cubic MgZr3N (magnesium zirconium nitride) (#221) by N12 -> mean atomic volume 18 Å³ per atom
orthorhombic Ca-Rh-Ga compound Ca3RhGa3 (#44) by DFT-r2SCAN -> mean atomic volume 24 Å³ per atom
tetragonal CsPb2F5 (cesium lead fluoride) (#139) by r2SCAN+rVV10 -> mean atomic volume 19 Å³ per atom
Pb2SiO4 (I4/mmm) by DFT-HSE06 -> mean atomic volume 13 Å³ per atom [experimental value: Pb2SiO4 (C2): volume 16.01 Å³/atom (diffraction)]
monoclinic LuAu3As2 (lutetium gold arsenide) (#12) by DFT-PBEsol -> mean atomic volume 20 Å³ per atom
trigonal W2VSnSe8 (tungsten vanadium tin selenide) (#156) by rev-vdW-DF2 -> mean atomic volume 22 Å³ per atom
monoclinic K2GaBiO4 (potassium gallium bismuth oxide) (#10) by DFT (LDA) -> mean atomic volume 14 Å³ per atom
tetragonal Zr2SnO2 (zirconium tin oxide) (#139) by r2SCAN+rVV10 -> mean atomic volume 16 Å³ per atom
trigonal Y-Cu-Bi compound Y5Cu4Bi3 (#164) by DFT-r2SCAN -> mean atomic volume 25 Å³ per atom
tetragonal La-Sc-In compound LaSc4In5 (#123) by DFT-r2SCAN -> mean atomic volume 24 Å³ per atom
monoclinic C4H8ClF2NO2 (#14) by r2SCAN+rVV10 -> mean atomic volume 9 Å³ per atom [experimental value: volume 9.47 Å³/atom (223 K, diffraction)]
orthorhombic SnBr2 (tin bromide) (#62) by optB86b-vdW -> mean atomic volume 31 Å³ per atom
cubic Ti-Zn-Ga compound Ti6ZnGa (#200) by DFT-r2SCAN -> mean atomic volume 16 Å³ per atom
LiFeSn2O6 (R3) by Hartree-Fock (remark: not the ground state) -> mean atomic volume 11 Å³ per atom
orthorhombic GdPu2H8 (gadolinium plutonium hydride) (#71) by DFT-r2SCAN -> mean atomic volume 10 Å³ per atom
tetragonal Sr8Rh3TiO16 (strontium rhodium titanium oxide) (#121) by DFT-r2SCAN -> mean atomic volume 14 Å³ per atom